We ran DFT (PBEsol) on ScAg2Al (space group Fm-3m) (remark: without LO-TO splitting) and found that its ω$_{max}$(Γ) is 239 cm-1.
When Mn2GeO4 (space group Fd-3m) is calculated with DFT (PBE), the ΔE$_{f}$ is -1.45 eV per atom.
We ran DFT (r2SCAN) on ordered Sn$_{0.5}$Si$_{0.5}$C (space group No. 186) and found that its frequency of the lowest Γ-point optical mode (negative values denote imaginary frequencies) is 86.92 cm-1.
We ran DFT (r2SCAN) on Rb4MgMoN4 (space group I222) and found that its volume per atom is 20.9 Å³ per atom.
We ran r2SCAN+U on VLiPO$_{4}$ (space group No. 62) and found that its ΔE$_{f}$ is -2.54 eV per atom.
When Th6Mn23-type Fe$_{23}$Zr$_{6}$ is calculated with DFT (r2SCAN), the volume per atom is 14.0 Å³ per atom. As measured, Fe23Zr6 (Fm-3m) has a volume of 13.77 Å³/atom (diffraction).
When the (010) HgCd$_{2}$MgSe$_{4}$ surface (space group No. 8) (t$_{film}$ = 4.3 Å) is calculated with DFT (PBEsol), the calculated lowest direct band-gap energy E$_{dir}$ is 1.902 eV.
When CdHgS2 (space group P-4m2) is calculated with DFT (PBEsol) (remark: doubtful), the directionally averaged linear coefficient of thermal expansion (CTE) at room temperature is 3.012 ppm/°C.
We ran PBE+D3 on H$_{2}$Cl$_{2}$O$_{5}$ (space group No. 1) and found that its calculated density is 1.89 g cm⁻³.
When BeTe (space group No. 216) is calculated with PBEsol on HSE06 bands + SOC, the orientation-averaged electron mobility at room temperature is 458.6 cm² V⁻¹ s⁻¹, the electron mobility parallel to the applied stress at room temperature is 458.6 cm² V⁻¹ s⁻¹, the average electron mobility perpendicular to the stress at room temperature is 458.6 cm² V⁻¹ s⁻¹, the μ$_{h}$ (300 K, directional average) is 619.5 cm² V⁻¹ s⁻¹, the μ$_{h}$ along the stress axis at room temperature is 619.5 cm² V⁻¹ s⁻¹ and the 300 K mobility of holes averaged over directions perpendicular to the stress is 619.5 cm² V⁻¹ s⁻¹. Experimentally, it has a hole mobility of 20 cm²/(V s) (zincblende, 298 K).
We ran r2SCAN with independent particles and HSE06's gap on TiGe$_{2}$N$_{4}$ (space group No. 148) and found that its high-frequency dielectric constant ε$_{∞}$ in the independent-particle approximation is 5.23, its Abbe number is 21.3, its polarization anisotropy of the absorption onset is 0.12 eV and its α(589 nm) is 0.00 per μm.
When MgCdSe2 (space group R-3m) is calculated with DFT (PBEsol), the volume per atom is 21.4 Å³ per atom.
When SnMnO$_{4}$ (space group No. 13) is calculated with DFT (r2SCAN), the ΔE$_{f}$ is -1.89 eV per atom.
We ran PBEsol+U on Cr$_{2}$CdS$_{4}$ thiospinel and found that its ε(0) is 11.6. As measured, it has a static permittivity of 9.79 (spinel, 300 K).
We ran DFT (r2SCAN) on ZrCuTlS$_{3}$ (space group No. 63) and found that its calculated density is 5.81 g cm⁻³, its formation energy with respect to competing phases is -29 meV atom⁻¹ and its crystal binding energy relative to isolated atoms is 4.60 eV per atom.
We ran hybrid DFT (HSE06) on ScSr2TaO6 (space group Pmm2) and found that its calculated lowest direct band-gap energy E$_{dir}$ is 2.884 eV.
When the (001) surface of α-PbO2-type SnO2 (space group Pbcn) (5.3 Å film) is calculated with DFT (r2SCAN), the valence band maximum below the vacuum level is 7.61 eV. Experimentally, SnO2 (P42/mnm) has a surface ionisation energy of 8.6 eV.
We ran DFT (r2SCAN) on RhPtAl2 (space group P4/mmm) and found that its calculated energy gap is 0.00 eV.
We ran DFT (r2SCAN) on Au2Pb3Bi (space group P-4m2) and found that its calculated density is 11.91 g cm⁻³, its formation energy with respect to competing phases is 41 meV atom⁻¹, its crystal binding energy relative to isolated atoms is 2.97 eV per atom and its DOS(E$_{F}$) is 0.58 per eV per atom.
We ran hybrid DFT (HSE06) on TaLi$_{3}$S$_{4}$ (space group No. 215) and found that its volume per atom is 28.2 Å³ per atom.
When Ca$_{2}$B$_{6}$O$_{11}$ (space group No. 14) is calculated with DFT (r2SCAN), the net magnetic moment μ is 0.00 μB/atom.
When the (201) CsN$_{3}$ surface (space group No. 12) is calculated with r2SCAN+rVV10, the valence band maximum below the vacuum level is 4.46 eV.
When Rb$_{2}$Te$_{3}$ (space group No. 71) is calculated with hybrid DFT (HSE06), the calculated energy gap is 1.24 eV.
When FeSbO4 (space group I41md) is calculated with a study of an altermagnet's splitting in HSE06 (with r2SCAN+U's k-mesh correction) (remark: from a coarse k-mesh), the average altermagnetic spin splitting (HSE06) is 0.160 eV.
We ran DFT (r2SCAN) on Mo$_{2}$PbO$_{7}$ (space group No. 36) and found that its net magnetic moment μ is 0.00 μB/atom.
When Sr$_{2}$K$_{3}$As$_{3}$ (space group No. 108) is calculated with r2SCAN+rVV10, the calculated density is 3.32 g cm⁻³, the formation energy with respect to competing phases is 24 meV atom⁻¹ and the crystal binding energy relative to isolated atoms is 2.87 eV per atom.
When W$_{2}$Ta (space group No. 139) (fixed TaNi$_{2}$ cell) is calculated with EAM (force field) (remark: doubtful: it relaxed to a cell whose proportions differ from the given one's by over 8%; without LO-TO splitting), the ω$_{max}$(Γ) is 254 cm-1.
We ran DFT (r2SCAN) on ZnGa2SiN4 (space group I-42m) and found that its calculated density is 5.56 g cm⁻³, its formation energy with respect to competing phases is 11 meV atom⁻¹ and its crystal binding energy relative to isolated atoms is 4.67 eV per atom.
When TaTiAlO$_{6}$ (space group No. 102) is calculated with r2SCAN+U, the volume per atom is 10.3 Å³ per atom.
We ran PBE+rVV10L on a neutral O vacancy (site 4 of 4) in ZrSi3O8 (space group P3) (36-atom cell) and found that its calculated widest gap in the density of states around E$_{F}$ is 3.372 eV and its calculated electronic gap between occupied and empty levels is 3.372 eV.
When CoLi$_{3}$O$_{4}$ (space group No. 31) is calculated with r2SCAN+U, the volume per atom is 10.2 Å³ per atom.
We ran DFT (r2SCAN) on SnCs$_{2}$P$_{2}$ (space group No. 72) and found that its ΔE$_{f}$ is -0.51 eV per atom.